Computed values

compound & space group & case & functional & remark & result & experimental value \\
\hline
CsCl-type RuGa & - & +2% biaxial strain in the (110) plane, other dimensions held & PBEsol & without LO-TO splitting & top zone-centre optical mode 213 cm^-1 & - \\
hexagonal Li$_2$Ni$_{12}$P$_7$ & P-6 & double counting: fixed, kelvin: 600 & PBEsol+DMFT at 600 K with a fixed double counting & - & proportion of states on the magnetic ions at the poorer edge of the DMFT band gap, defined as 0 if the gap is absent or set by a broad band 0.0 % & - \\
hexagonal YGaAl & P-6m2 & - & LDA & - & volume 19.4 A^3/atom & - \\
Heusler LiPd$_2$Ge & - & -2% uniaxial strain along [001] & PET-MAD-S 1.6 (machine-learned potential) & - & lowest optical-branch frequency at the BZ center (negative for an imaginary mode) 112.0 cm^-1 & - \\
cubic Tl$_2$TeCl$_6$ & Fm-3m & - & r2SCAN+rVV10 & - & crystal density 4.97 g/cm^3; signed distance to the hull of all other phases (positive above) -45 meV atom⁻¹; cohesive energy of the solid 2.71 eV per atom & - \\
orthorhombic AuBr (gold(I) bromide) & Cmme & - & HSE06 with spin-orbit coupling & - & theoretical energy gap 2.23 eV & - \\
SrMnCl4 & P2/c & - & r2SCAN+U & - & ΔE$_f$ -2.21 eV per atom & - \\
trigonal BaGaSnH & P-3m1 & - & r2SCAN with independent particles and G0W0's gap, where absorption reaches 1 per μm & by direct transitions alone, 0.13 eV above the indirect gap & optical absorption edge taken at α = 1 μm⁻¹ 0.70 eV & - \\
NiMn2O4 & Fd-3m & - & r²SCAN & - & volume 10.4 A^3/atom & volume 10.77 Å³/atom (diffraction) \\
orthorhombic Au$_{3}$Pd$_{2}$Pr & Imm2 & - & r²SCAN & - & crystal density 13.71 g/cm^3; signed distance to the hull of all other phases (positive above) -59 meV atom⁻¹; total density of states (TDOS) at E$_F$ 0.19 per eV per atom & - \\
WAlN2 & P3m1 & - & PBEsol & - & B$_0$ 253 GPa & - \\
elpasolite Cs$_2$LiCeCl$_6$ & - & - & PBEsol & - & energy to promote an f electron to empty band states (Hubbard-I limit) 3.7 eV & - \\
orthorhombic HfNbP & Pnma & - & r²SCAN & - & crystal density 10.00 g/cm^3; signed distance to the hull of all other phases (positive above) -86 meV atom⁻¹; cohesive energy of the solid 6.52 eV per atom; total density of states (TDOS) at E$_F$ 0.45 per eV per atom & - \\
tetragonal NaPdPS$_4$ & I4/mcm & - & r²SCAN & - & electronic contribution to the dielectric constant 5.19; min. optical phonon freq. 64 cm^-1; top of the phonon spectrum at Γ with the LO–TO correction applied 612 cm^-1; refractive index for light polarised along the slowest principal axis 2.80; ⟨Z*⟩(Pd) 0.43 e & - \\
triclinic K$_2$Au$_2$SnS$_4$ & P-1 & - & r2SCAN+rVV10 & - & ΔE$_f$ -0.78 eV per atom & - \\
zinc-blende InP & F-43m & -1% uniaxial strain along [111] & GFN1-xTB (tight binding) & - & E$_{strain}$ 0.706 meV atom⁻¹; uniaxial stress (tension positive) -0.856 GPa & - \\
Mo3Co2Be18 & Fd-3m & - & r²SCAN & - & ΔE$_f$ -0.06 eV per atom & - \\
tetragonal ScGaAl$_2$N$_4$ & P-42m & +2.4% biaxial strain in the (001) plane & MACE-MPA-0 (machine-learned potential) & - & volume 12.1 A^3/atom & - \\
orthorhombic LiNbO$_3$ (lithium niobate) & Cmcm & - & r2SCAN+rVV10 & - & crystal density 4.29 g/cm^3; signed distance to the hull of all other phases (positive above) 51 meV atom⁻¹; cohesive energy of the solid 6.17 eV per atom & LiNbO3 (point group 3m, R3c): density 4.7 g/cm³ (single crystal) \\
SrCa3Si2 & I-42d & - & r²SCAN & - & ΔE$_f$ -0.51 eV per atom & - \\
trigonal Mo$_{3}$RbO$_{8}$ & P$\bar{3}$m1 & - & r²SCAN & - & net spin moment 0.00 μB per atom & - \\
monoclinic SeOCl$_2$ & P2$_1$ & - & r2SCAN+D4 & - & volume 26.1 A^3/atom & - \\
trigonal InAl$_2$P$_2$As (11-20) & P3m1 & 8.0 Å film & PBEsol & - & conduction band minimum below the vacuum level 4.23 eV & - \\
cubic MnZn (110) & Pm-3m & 4.2 Å film & PET-OMat-S (machine-learned potential) & - & γ$_{surf}$ 1.34 J/m2 & - \\
tetragonal CsCuCl$_3$ (cesium copper trichloride) & I4/mcm & - & r2SCAN+rVV10 & - & net spin moment 0.00 μB per atom & - \\
Zr3TeSe3 & P63/m & - & r²SCAN & - & theoretical energy gap 0.00 eV & - \\
Cu4FeS5 & P2 & - & PBE & - & volume 17.7 A^3/atom & - \\
cubic perovskite BaMoO3 & Pm-3m & - & PBE & - & net spin moment 0.00 μB per atom & - \\
wurtzite AlN & P63mc & +2.4% biaxial strain in the (0001) plane & PBEsol & - & lattice parameter along the a axis 3.196 Å; unit cell dimension c 4.916 Å; crystal density 3.131 g/cm^3; mean nearest-neighbour (NN) spacing 1.915 Å; min. Al–1NN distance 1.915 Å; d$_{max}$ from Al to its first coordination shell 1.923 Å & unstrained AlN (P63mc): a = 3.112, c = 4.98 Å, density 3.23 g/cm³ (298 K) \\
tetragonal Ti$_2$Au & I4/mmm & - & PBEsol & - & ΔE$_f$ -0.36 eV per atom & - \\
YAlCl6 & P312 & - & r2SCAN+rVV10 & - & crystal density 2.60 g/cm^3; signed distance to the hull of all other phases (positive above) 36 meV atom⁻¹; cohesive energy of the solid 4.24 eV per atom & - \\
orthorhombic NaGe$_2$Si$_4$ & Cmcm & - & r2SCAN+rVV10, from the Fermi surface & - & directionally averaged Drude plasma energy 3.96 eV & - \\